AlMgZn (space group F4̄3m, #216) by GAM => bulk modulus 56 GPa
VPO4·2H2O (space group P21/c) by r2SCAN+U => bulk modulus 71 GPa
Cu₁₅Ir (space group P6̄m2, #187) by r²SCAN => bulk modulus 172 GPa
Ti3MnCo4 (space group R-3m) by r²SCAN => bulk modulus 164 GPa
GaGePt₂ (space group P2₁/m, #11) by r²SCAN => bulk modulus 151 GPa
Bi2Se3 (space group P21/m) by r2SCAN+rVV10 => bulk modulus 31 GPa; vs experiment: Bi2Se3 (rhombohedral tetradymite, R-3m): bulk modulus 53 GPa (300 K, high-pressure powder XRD)
Cd₃S₃Te₂Zn₂ (space group R3m, #160) by r²SCAN => bulk modulus 54 GPa
CuNiO₂ (space group Pmmm, #47), m/n superlattice, m = 1, n = 1 by r²SCAN => bulk modulus 184 GPa
Ca₂Ge₇O₁₆ (space group P4̄b2, #117) by r²SCAN => bulk modulus 124 GPa
RuTe₂Zr₆ (space group P6̄2m, #189) by r²SCAN => bulk modulus 121 GPa
F₄Gd₄LaO₈Te₂Y₃ (space group P4mm, #99) by r²SCAN => bulk modulus 101 GPa
Al₃VZr₂ (space group R3̄m, #166), ferromagnetic by PBEsol => bulk modulus 127 GPa
BiIn₂P (space group I4̄2d, #122) by r2SCAN+rVV10 => bulk modulus 51 GPa
Cu₂H₂NaO₁₀Se₂ (space group C2/m, #12) by r²SCAN => bulk modulus 48 GPa
Al₂Ge₂O₈Sr (space group P3̄, #147) by r²SCAN => bulk modulus 91 GPa
CsRb₅Te₃ (space group Pnma, #62) by PBEsol => bulk modulus 12 GPa